At the RPA+ on HSE06's orbitals level, Ti diffusing interstitially in monoclinic hafnium oxide (q=+4) (remark: this method missed its lab check) shows a migration energy barrier in the [1 0 1] direction of 2.44 eV. At the r2SCAN+rVV10 level, Cu(NH3)5F2·NH3 in #4 shows a K_0 of 25 GPa. At the r2SCAN shifted to the HSE06 gap level, SrCrO4 in I41/a shows a n_⊥c (λ = 589 nm) of 2.18 and a RI at 589 nm (along c) of 2.13. As measured, SrCrO4 (P21/c) has a refractive index of 2.01. At the r2SCAN level, vanadium diffusing interstitially in wurtzite zinc oxide (q=+3, unpaired electrons: 2) (remark: In r2SCAN a form with the displaced host atom further from the guest, or the host further rearranged, lies up to 0.3 eV below the lowest compact form; this method missed its lab check) shows an energy barrier for migration in three dimensions of 1.16 eV. According to r2SCAN, CrFe2AlC in P4/mmm has a reflectivity for light of wavelength 450 nm of 40 %, a reflectivity for light of wavelength 550 nm of 43 %, a reflectivity for light of wavelength 633 nm of 50 % and a reflectivity for light of wavelength 650 nm of 51 %. According to r2SCAN+rVV10, NaH3 in #12 has a mean Bader atomic volume of sodium of 10.4 Å^3 and a mean Bader atomic volume of hydrogen of 13.9 Å^3. According to PBEsol, Cu9Mn2Sb in #123 (pressurized to 3 GPa) has a ΔV/V of -2.056 %. According to r2SCAN, TaMgBaN3 in #63 has an E_above_hull of 1 meV per atom, a cohesive energy per atom of 5.67 eV/atom, a calculated density of 7.26 g cm⁻³ and a SOC-corrected formation energy of -1.319 eV/atom. According to r2SCAN, TlPmSe2O8 in #12 has a formation energy of -1.46 eV/atom. According to r2SCAN, gadolinium fluoride sulfate in #62 has a Gd 5d electron count per atom (filled states) of 1.1, a centre of gravity of the occupied Gd 5d states with respect to the top of the valence band of -3.61 eV, a Gd 4f electron count per atom (filled states) of 7.1, a centre of gravity of the occupied Gd 4f states with respect to the top of the valence band of -2.04 eV, a S 3p electron count per atom (filled states) of 1.2 and a centre of gravity of the occupied S 3p states with respect to the top of the valence band of -6.04 eV. At the r2SCAN level, Ga4ZnRh3Y2 in #115 shows an unscreened Drude plasma frequency ħω_p of 4.59 eV, a minimum Drude plasma frequency over polarization directions of 2.89 eV, an energy of the lowest-lying plasmon of 14.54 eV, a plasmonic quality factor −ε_1/ε_2 at 633 nm of 0.63, an absorptance averaged over the solar spectrum in the opaque limit of 34 % and a visible light transmission (VLT) through a 10 nm film of 35 %. At the DD-RSH-CAM level, zabuyelite (lithium carbonate) in #15 shows a calculated electronic band gap of 10.87 eV. Experiment gives it an optical gap of 7.5 eV (roughly, between 7.1 and 7.6 eV by the onset's assumed shape, at 295 K, by reflection electron energy loss spectroscopy). According to r2SCAN+rVV10, minyulite (KAl2(PO4)2(OH)·4H2O) has a pressure derivative of the band gap of 78.7 meV/GPa, a calculated band-gap deformation potential dE_g/d ln V of -4.67 eV, a calculated logarithmic volume derivative of the minimum direct bandgap of -4.67 eV and a bulk modulus of 59.4 GPa. According to r2SCAN, IrFeNpU in #216 has a mean Bader atomic volume of uranium of 17.5 Å^3, a mean Bader atomic volume of neptunium of 18.3 Å^3, a mean Bader atomic volume of iron of 12.1 Å^3 and a mean Bader atomic volume of iridium of 19.7 Å^3. According to r2SCAN, TiTa2SiC4 in #156 has a K_0 of 202 GPa. According to MACE-MPA-0 (machine-learned potential), Cd2MgS2Se in #107 has a formation energy of -0.77 eV/atom. According to r2SCAN+SOC, electron carriers in Cd3MgS4 in #215 has a S at carrier concentration 1e+18 cm⁻³ and T = 600 K of -381 μV K⁻¹, a S at carrier concentration 1e+19 cm⁻³ and T = 600 K of -194 μV K⁻¹ and a S at carrier concentration 1e+20 cm⁻³ and T = 600 K of -63 μV K⁻¹. At the r2SCAN level, CuIr2Ba in #160 shows a unit cell dimension a of 4.360 Å, a lattice parameter c of 16.57 Å, a calculated density of 10.69 g cm⁻³, a ⟨d_NN⟩ of 2.660 Å, a distance from iridium to the closest atom in its first coordination shell of 2.522 Å and a maximum first-shell bond length around iridium of 2.586 Å. At the HSE06+SOC level, electron carriers in BeHgS2 in #33 shows a S at carrier concentration 1e+18 cm⁻³ and T = 900 K of -471 μV K⁻¹, a S at carrier concentration 1e+19 cm⁻³ and T = 900 K of -277 μV K⁻¹ and a S at carrier concentration 1e+20 cm⁻³ and T = 900 K of -114 μV K⁻¹. At the r2SCAN level, ZnSrAsH in #129 shows an E_above_hull of 64 meV per atom, a cohesive energy per atom of 2.90 eV/atom and a calculated density of 5.03 g cm⁻³. According to r2SCAN+rVV10, a film of MgAl2O4 (110) (Fd-3m) on GaP (110) (F-43m) has a work of separation per unit area of 1.14 J/m2, a closest atomic contact across the interface of 1.94 Å and an interface dipole of -1.00 eV. At the SevenNet-0 (machine-learned potential) level, the Ga2Mn2Si(10-10) surface in #164 (film thickness 10.4 Å) shows a surface energy γ of 1.56 J/m2. At the r2SCAN+rVV10 level, the Be4MgS5(20-1) surface in #4 shows a surface energy γ of 0.72 J/m2. According to r2SCAN, Ca3SiN3 in #148 has a calculated density of 2.95 g cm⁻³, a decomposition energy (negative if stable) of 3 meV per atom and a cohesive energy per atom of 4.87 eV/atom.